Computed values

wurtzite BP (P63mc), -2.4% biaxial strain in the (11-20) plane by PBEsol => shear modulus (Hill average) 171.7 GPa, Young's modulus (Hill average) 399.9 GPa, energy relative to the unstrained cell 19.88 meV/atom, mean in-plane stress, positive in tension -11.89 GPa, Poisson's ratio (Hill average) 0.165; vs measured: unstrained BP (F-43m): shear modulus = 136 GPa, Young's modulus = 324 GPa, Poisson's ratio = 0.19
Eu3BN2Br3 (R-3m) by r2SCAN+U, with Eu²⁺ and U = 5 eV => band gap with the 4f electrons by r2SCAN+U 1.40 eV
Ti6Si2B (P-62m) by r2SCAN+rVV10 => net magnetic moment 0.0 μB/atom
Hg3ZnTe4 (I-42m) by HSE06 => theoretical least direct gap 0.47 eV
AgCuI2 (P-4m2) by r2SCAN+D4 => volume 31 Å³/atom
NaLiGa8 (010) surface (C2/m), 8.4 Å slab by PBEsol (remark: doubtful) => density of states within about 0.2 eV of the Fermi level 0.287 states/eV per atom
Pd4ZnAl3 (Im-3m) by PBEsol => density 8.49 g/cm³, states at Fermi level 0.33 per eV per atom
K2PtAt6 (I4/mmm) by r2SCAN+rVV10 => net magnetic moment 0.0 μB/atom
CaSi2 (Cmmm) by r2SCAN => density 2.57 g/cm³, energy above competing phases 85 meV/atom, cohesive energy 4.15 eV/atom, states at Fermi level 0.35 per eV per atom; vs measured: CaSi2 (C12, R-3m): density = 2.5 g/cm³
Ni6InSb (P-6m2) by r2SCAN => formation energy -0.1 eV/atom
rock-salt ZrN, neutral O at an interstitial site (O_i), simulation box of 32 atoms by PBEsol => density of states within about 0.4 eV of the Fermi level 0.329 states/eV per atom
MgS (P63mc) by PBEsol (remark: without LO-TO splitting) => highest zone-center phonon frequency 394 cm-1; vs measured: MgS (Fm-3m): highest zone-centre phonon = 240 cm⁻¹ (infrared spectroscopy)